Computed values

CoBrF in Pmn21, (010) surface by r2SCAN+rVV10 => surface ionization energy 6.43 eV
glaserite-type K3YV2O8(0001), terminated by half a layer of K, with O beneath, from the bulk band edges by DFT-r2SCAN => surface ionization energy 6.38 eV
BaSiN2(0 2 1) in Cmce, orthorhombic, SiN2-terminated, with Ba beneath, from the bulk band edges by DFT-HSE06 => surface ionization energy 4.32 eV
Ba2TmCu3O6 in P4/mmm, (103) surface, ending in O over O and O, from the bulk band edges by DFT-r2SCAN (remark: 4f levels left out) => surface ionization energy 4.39 eV
Cu4Mo5O17(1 0 0) in P-1, triclinic, terminated by half a layer of O, with O, half a layer of O and O beneath, from the bulk band edges by DFT-r2SCAN => surface ionization energy 5.83 eV
SnGe3Se3Te(11-20) in R3m, rhombohedral, 8.1 Å film by DFT-r2SCAN => surface ionization energy 5.03 eV
Pd2OCl2(1 0 1) in I4_1/amd, tetragonal, Cl-terminated, with Pd beneath, from the bulk band edges by DFT-HSE06 => surface ionization energy 7.31 eV
Cs6K3AlSb4(10-11) in P6_3/mmc, hexagonal, terminated by half a layer of K, with half a layer of Sb, half a layer of K and Cs beneath, from the bulk band edges by r2SCAN+rVV10 => surface ionization energy 2.48 eV
CaPb2Br6 in C2/m, sheet, 2 layers by DFT (LDA) => surface ionization energy 7.09 eV
Al6TeO12(1 0 1) in P-1, triclinic by DFT-r2SCAN => surface ionization energy 8.36 eV
Ge2SSe in P2_1/c, monoclinic, two-dimensional crystal, 2 layers by rev-vdW-DF2 => surface ionization energy 4.96 eV; vs experiment: Ge2SSe (alloy, Pnma): surface ionisation energy 5.6 eV (XPS)
Bi2S3(1 0 0) in C2/m, monoclinic, S-terminated, with S and Bi beneath, from the bulk band edges by DFT-HSE06 => surface ionization energy 6.12 eV
Sr3MoO6 in R-3, (11-20) surface, ending in SrO (out of SrO2) over SrO2, 2 O, 2 Mo, 2 O, SrO2, SrO2 and 2 Sr, from the bulk band edges by DFT-r2SCAN => surface ionization energy 5.03 eV
Mg2GeO4(0 0 1) in Fddd, orthorhombic, 10.8 Å film by DFT-PBEsol => surface ionization energy 6.77 eV
In2TiO5(1 0 0) in Pnma, orthorhombic, O-terminated, with In, O, O and InTi beneath, from the bulk band edges by DFT-r2SCAN => surface ionization energy 7.28 eV
Li2CdSiS4 in Pmn21, (110) surface, ending in Cd over S, from the bulk band edges by DFT-HSE06 => surface ionization energy 6.63 eV